* monoclinic AlNbO4 in C2/m, (010) surface, ending in AlNbO4 over AlNbO4, from the bulk band edges: HSE06 surface ionization potential (IP) 8.07 eV
* Ba5Fe4S11(100) slab in Pmn21, S-terminated, with Ba and BaS beneath, from the bulk band edges: r2SCAN+rVV10 surface ionization potential (IP) 4.63 eV
* Pb2CdSn2S5(11-20) slab in R-3m, 4.1 Å thick film: HSE03 surface ionization potential (IP) 5.17 eV
* Ag7PS6(100) slab in P213, terminated by AgS (out of Ag2S), with Ag (out of Ag2S), Ag, Ag, 4 S, Ag, S, Ag, Ag, 2 P, Ag, Ag, S, Ag, 4 S, Ag, Ag, Ag2S and Ag2S beneath, from the bulk band edges: r²SCAN surface ionization potential (IP) 5.77 eV
* Y2MnSe4(110) slab in Fd-3m, terminated by a half layer of YSe2, with YMnSe2 beneath, from the bulk band edges: r2SCAN+rVV10 surface ionization potential (IP) 6.28 eV
* AgGaTeSe in Cc, (010) surface: r2SCAN+rVV10 surface ionization potential (IP) 5.61 eV
* SrAl2O4(001) slab in P21, SrO-terminated, with SrO beneath, from the bulk band edges: HSE06 surface ionization potential (IP) 6.53 eV
* Bi(TeO3)I(110) slab in P21/c, O-terminated, with O (out of TeO2), Te, TeO (out of TeO2) and O beneath, from the bulk band edges: r2SCAN+rVV10 surface ionization potential (IP) 6.00 eV
* ordered InSb0.5As0.5(112) slab in P-4m2: r2SCAN+rVV10 surface ionization potential (IP) 4.87 eV
* Ba3GdInS6(05-54) slab in R-3c, S-terminated, with S and S beneath, from the bulk band edges: HSE06 surface ionization potential (IP) 5.69 eV
* C3H5LiO4(11-2) slab in P21/c, terminated by H (out of Li2H5CO), with Li2H4CO (out of Li2H5CO) and HO3 beneath, from the bulk band edges: HSE06 surface ionization potential (IP) 7.58 eV
* β-KBH4(100) slab, H-terminated, with KBH2 beneath, from the bulk band edges: r²SCAN surface ionization potential (IP) 7.14 eV
* CsPbBr3(100) slab in Cmcm, 8.9 Å thick film: LDA surface ionization potential (IP) 5.84 eV; vs measured: CsPbBr3 (Pnma): surface ionisation energy = 5.8 eV (film)
* MgCd3Zn2S6(10-10) slab in P31m, 12.0 Å thick film: HSE06 surface ionization potential (IP) 6.81 eV
* ordered Mg0.2Cd0.8Se, film, in (010) orientation,, approx. thickness: 9 Å, orientation: {110} (parent cubic basis), substitution: S for outermost Se: r²SCAN ionization potential (IP) 6.16 eV
* Ga2S3(010) slab in Cm, 7.3 Å thick film: HSEsol (remark: doubtful: the cells may differ in a second way, such as a distortion that only some of them made, so their differences needn't come from the stated change) surface ionization potential (IP) 7.07 eV